Simulation summary

r²SCAN predicts that Na2CuP2O7 (space group C2/c) has a 46 component of the elastic stiffness tensor in Voigt notation of -0.2 GPa.
r²SCAN gives Hf₂Co₁₇ (space group #166) a V/N of 11.9 Å3/atom.
r²SCAN gives Ag₂Au₃Zn₆ (space group #65) a DOS at E_F with SOC of 0.25 per eV per atom.
r²SCAN predicts that Ni₅AlSi₂ (space group #55) has a real permittivity ε′ at 633 nm of -5.1 and an imaginary dielectric function ε_2(633 nm) of 18.
r²SCAN with spin–orbit coupling gives NaTlIn2Br4 (space group P2/m) a valence-band spin splitting Δ_v of 0.00 meV, a coefficient α of the SOC-induced valence-band spin splitting of 0.00 eV Å, a spin splitting Δ_CB of 0.00 meV and a spin-splitting parameter α of the conduction band of 0.00 eV Å.
r²SCAN gives RuCo₃Al₄ (space group #123) a cell length a of 2.870 angstrom, a c of 11.46 angstrom, a calculated density of 6.786 g/cc and an average nearest-neighbor distance ⟨d_NN⟩ of 2.473 angstrom.
r²SCAN with HSE06 band edges predicts that O vacancy in Y2Mo4O15 (space group P21/c) (site 4e at 0.28 0.65 0.08) (remark: further charges may be stable) has a free-to-bound emission linewidth at 300 K (hole capture in charge state +1) of 0.72 eV.
GGA-PBEsol gives Mn₄Ni₄BiSb₃ (space group #215) a lowest zone-center optical phonon frequency (negative if imaginary) of 91.76 1/cm.
r²SCAN with HSE06 band edges predicts that a vacancy on the silver sublattice in Ag₃NSeO₃ (space group #161) has a (1+/0) thermodynamic transition level above the valence band edge of 0.47 eV and a (1+/0) thermodynamic transition level below the conduction band edge of 1.39 eV.
r²SCAN with HSE06 band edges predicts that interstitial fluorine in Cs₂LiAl₃F₁₂ (space group #166) (at the defect's most favorable μ limit) has a formation energy in the +1 charge state with the Fermi level at the valence band maximum of 0.90 eV, a formation energy in the 0 charge state with the Fermi level at the valence band maximum of 2.62 eV and a formation energy in the -1 charge state with the Fermi level at the valence band maximum of 5.48 eV.
r²SCAN predicts that AcRhSiN (space group #129) has a Si–N nearest-neighbor distance of 1.77 angstrom, a Rh–Si nearest-neighbor distance of 2.38 angstrom and an Ac–N nearest-neighbor distance of 2.59 angstrom.
GGA-PBEsol gives ordered Mg₀.₈Zn₀.₂O (space group #87) (biaxial ε_∥ = +1%, (100) plane) (remark: without LO-TO splitting) a highest phonon wavenumber at q = 0 (without LO–TO splitting) of 521 1/cm.
PET-MAD-S 1.6 (machine-learned potential) predicts that NiAs-type NbS has a ΔH_f of -1.10 eV per atom.
r²SCAN+rVV10 predicts that C₁₆H₃₆Ag₂N₄O₅ (space group #5) has an average net Bader charge per Ag atom of 0.53 e, an average net Bader charge per C atom of 0.30 e, an average net Bader charge per O atom of -1.28 e, an average net Bader charge per N atom of -1.14 e and an average net Bader charge per H atom of 0.14 e.
HSE predicts that Sr3LaMo3O12 (space group P-1) has a V/N of 12.9 Å3/atom.
optB88-vdW predicts that ZrRuIr2 (space group P4/mmm) has a Θ_D (elastic) of 375.8 K.
r²SCAN+rVV10 gives Cs₂Pd₃Bi₂ (space group #12) a ΔH_f of -0.35 eV per atom.
r²SCAN+U shifted to the HSE06 gap gives SrMo₃(BO₃)₄ (space group #1) a refractive index in the long-wavelength limit of 1.99, a high-frequency relative permittivity of 3.95, a refractive index n (λ = 589 nm) of 1.97, a double refraction at long wavelengths of 0.101, a Δn(589 nm) of 0.166 and a lowest photon energy with direct absorption coefficient α_dir ≥ 1 μm⁻¹ of 1.25 eV.
r²SCAN gives GaIrS (space group #31) a largest linear electro-optic coefficient of 3.98 pm/V, a largest EO figure of merit n³r of 332 pm/V and a max. EO figure of merit n³r/ε_r (ε_r parallel to the field) of 13.3 pm/V.
optB88-vdW gives Mg2YPt2 (space group I4/mmm) a density of states N(E) averaged over approximately E_F ± 0.2 eV of 0.489 states/eV per atom.
In experiments on CsCdBr3 (P63/mmc), the optical gap is 4.1 eV (experimental value quoted from earlier work). HSE gives CsCdBr₃ (space group #194) a computed bandgap of 4.12 eV.
r²SCAN+rVV10 gives body-centered tetragonal In(110)/cubic HfW₂(100) an ideal work of separation (W_sep) of 3.54 J/m^2, a shortest distance across the interface of 2.87 angstrom and a contact potential difference (CPD) of -0.0720 eV.
r²SCAN+U gives RbCrP₂O₇ (space group #14) a n(O 2p) per atom summed over filled states of 5.0 and a mean energy of the filled oxygen 2p states measured from the valence band edge of -3.49 eV.
r²SCAN gives pyrite-type NiSe₂ a 11 component of the elastic stiffness tensor in Voigt notation of 152 GPa, a 12 component of the elastic stiffness tensor in Voigt notation of 39.3 GPa and a 44 component of the elastic stiffness tensor in Voigt notation of 54.4 GPa.
HSE gives Sn₃Pb₅O₈ (space group #107) a 589 nm reflectivity of 20.38 %, a refractive index n (λ = 589 nm) of 2.646, a 589 nm extinction coefficient of 0.008, a refractive index n (λ = 193 nm) of 1.503 and a 193 nm extinction coefficient of 1.457.
r²SCAN predicts that S on C's site next to interstitial H in 4H-SiC (space group P63mc) (remark: S_C–H_i(+3) is lower with its parts further apart) has a metastable (3+/2+) thermodynamic transition level above the valence band edge of 0.81 eV.
r²SCAN+rVV10 with HSE06 band edges predicts that 1L MoSe₂ on a RuAl(110) electrode (remark: this method failed a lab check: a barrier's change between two contacts, against spectra) has an electron Schottky barrier of 0.810 eV and a hole Schottky barrier of 0.995 eV.
HSE predicts that TiVO4 (space group C2221) has a V/N of 11.1 Å3/atom.
HSE predicts that Mg₂InIrO₆ (space group #146) has a high-frequency relative permittivity of 5.23, a refraction index of 2.29, a linear birefringence of 0.021, a reflectance R (hν < E_g) of 0.153 and an electronic part of the polarisability (α_el) of 15.4 Å³ per formula unit.
r²SCAN with HSE06's shift gives Ge–As–Se–S glass (28 at.% Ge, 29 at.% As, 13 at.% Se and 30 at.% S) (remark: a learned potential made the glass) a n(1550 nm) of 2.890.
r²SCAN+rVV10 with dielectric-dependent hybrid r²SCAN band edges gives P-4m2 Ga2AsP(112) [zincblende (110)] on I-42d ZnGeP2(110), fit 3 (remark: not checked against measurements) a hole barrier from Ga₂AsP into ZnGeP₂ of 0.18 eV and an electron barrier from ZnGeP₂ into Ga₂AsP of 0.15 eV.
r²SCAN+rVV10 predicts that bcc Mo(110)/rhombohedral InGaZnO₄(11-20) has a shortest distance across the interface of 1.95 angstrom and an interfacial dipole shift of 0.67 eV.